Q: What does r2SCAN meta-GGA give for the MnYGe(101) surface [Pnma, No. 62] (terminated by YGe over Y)?
A: The work function is 3.03 eV.

Task: estimate the r2SCAN+rVV10 result for the Td-tungsten(IV) telluride(001) surface (terminated by Te over Te and W).
Answer: work function 4.66 eV
As measured, it has a work function of 4.9 eV ((001) face, laser ARPES).

Task: estimate the r2SCAN meta-GGA result for the (101) surface of TiRh4In3 [I4/mmm] (ending in half a plane of Rh over In, Rh and Ti).
Answer: work function 4.38 eV

Task: estimate the DFT (PBEsol) result for the (010) surface of W6Mo [Fmmm] (8.9 Å film).
Answer: work function 4.90 eV